Simulation summary

r2SCAN meta-GGA run on Sr2TmTaO6 (P2_1/c, monoclinic) finished: max. phonon frequency = 815 cm^-1, phonon band center = 299 cm^-1, Debye temperature θ_D from the average phonon frequency = 574 K, width of the largest phonon bandgap = 112 cm^-1, zero-point energy = 55.6 meV per atom, c_V(298 K) = 0.328 J/(g K)
r2SCAN meta-GGA run on Ni2VAl (Fm-3m) finished: max. phonon frequency = 358 cm^-1, phonon band center = 197 cm^-1, Debye temperature θ_D from the average phonon frequency = 378 K, width of the largest phonon bandgap = 74 cm^-1, zero-point energy = 36.6 meV per atom, c_V(298 K) = 0.467 J/(g K); vs measured: Debye temperature 358 K (calorimetric, low-temperature specific heat)
r²SCAN+U run on Cr2MoSiO6 (P1, triclinic) finished: max. phonon frequency = 788 cm^-1, highest zone-center longitudinal optical phonon frequency = 788 cm^-1, phonon band center = 422 cm^-1, Debye temperature θ_D from the average phonon frequency = 809 K, width of the largest phonon bandgap = 0 cm^-1, zero-point energy = 78.5 meV per atom
r2SCAN meta-GGA run on CaBi2O6 (P-31m) finished: max. phonon frequency = 597 cm^-1, highest zone-center longitudinal optical phonon frequency = 595 cm^-1, phonon band center = 326 cm^-1, Debye temperature θ_D from the average phonon frequency = 625 K, width of the largest phonon bandgap = 64 cm^-1, zero-point energy = 60.5 meV per atom
r2SCAN meta-GGA run on LiNbO3-type ZnSnO3 (R3c) finished: max. phonon frequency = 705 cm^-1, highest zone-center longitudinal optical phonon frequency = 705 cm^-1, phonon band center = 346 cm^-1, Debye temperature θ_D from the average phonon frequency = 663 K, width of the largest phonon bandgap = 27 cm^-1, zero-point energy = 64.3 meV per atom
r2SCAN meta-GGA run on Mg2CrN3 (Cmc2_1, orthorhombic) (remark: may be too low, without LO-TO splitting) finished: max. phonon frequency = 905 cm^-1
r2SCAN meta-GGA run on SrRh2As2 (I4/mmm, tetragonal) finished: max. phonon frequency = 257 cm^-1, phonon band center = 148 cm^-1, Debye temperature θ_D from the average phonon frequency = 284 K, width of the largest phonon bandgap = 50 cm^-1, zero-point energy = 27.6 meV per atom, c_V(298 K) = 0.268 J/(g K)
r2SCAN meta-GGA run on LiNbO3-type PbZnO3 (R3c, rhombohedral) (remark: may be too low, without LO-TO splitting) finished: max. phonon frequency = 595 cm^-1
r2SCAN meta-GGA run on RuAsTe (P2_1/c, monoclinic) finished: max. phonon frequency = 317 cm^-1, highest zone-center longitudinal optical phonon frequency = 317 cm^-1, phonon band center = 190 cm^-1, Debye temperature θ_D from the average phonon frequency = 364 K, width of the largest phonon bandgap = 0 cm^-1, zero-point energy = 35.3 meV per atom
r²SCAN+U run on MgMn5O8 (I-4m2, tetragonal) finished: max. phonon frequency = 697 cm^-1, highest zone-center longitudinal optical phonon frequency = 697 cm^-1, phonon band center = 369 cm^-1, Debye temperature θ_D from the average phonon frequency = 708 K, width of the largest phonon bandgap = 0 cm^-1, zero-point energy = 68.7 meV per atom
r2SCAN meta-GGA run on Bi4Ir2O11 (P-1) (remark: may be too low, without LO-TO splitting) finished: max. phonon frequency = 819 cm^-1
r²SCAN+rVV10 run on nevskite (BiSe) (P-3m1) (remark: may be too low, without LO-TO splitting) finished: max. phonon frequency = 175 cm^-1
r2SCAN meta-GGA run on Ba3TeO6 (R-3, rhombohedral) finished: max. phonon frequency = 667 cm^-1, phonon band center = 284 cm^-1, Debye temperature θ_D from the average phonon frequency = 546 K, width of the largest phonon bandgap = 61 cm^-1, zero-point energy = 52.9 meV per atom, c_V(298 K) = 0.324 J/(g K)
r2SCAN meta-GGA run on CuScOS (P4/nmm, tetragonal) finished: max. phonon frequency = 668 cm^-1, highest zone-center longitudinal optical phonon frequency = 635 cm^-1, phonon band center = 258 cm^-1, Debye temperature θ_D from the average phonon frequency = 494 K, width of the largest phonon bandgap = 0 cm^-1, zero-point energy = 47.9 meV per atom
r²SCAN+U+rVV10 run on VSbF2 (C2/m) (remark: has imaginary modes; may be too low, without LO-TO splitting) finished: max. phonon frequency = 475 cm^-1
r²SCAN+rVV10 run on NbOBr2 (C2, monoclinic) finished: max. phonon frequency = 928 cm^-1, highest zone-center longitudinal optical phonon frequency = 837 cm^-1, phonon band center = 216 cm^-1, Debye temperature θ_D from the average phonon frequency = 415 K, width of the largest phonon bandgap = 144 cm^-1, zero-point energy = 40.3 meV per atom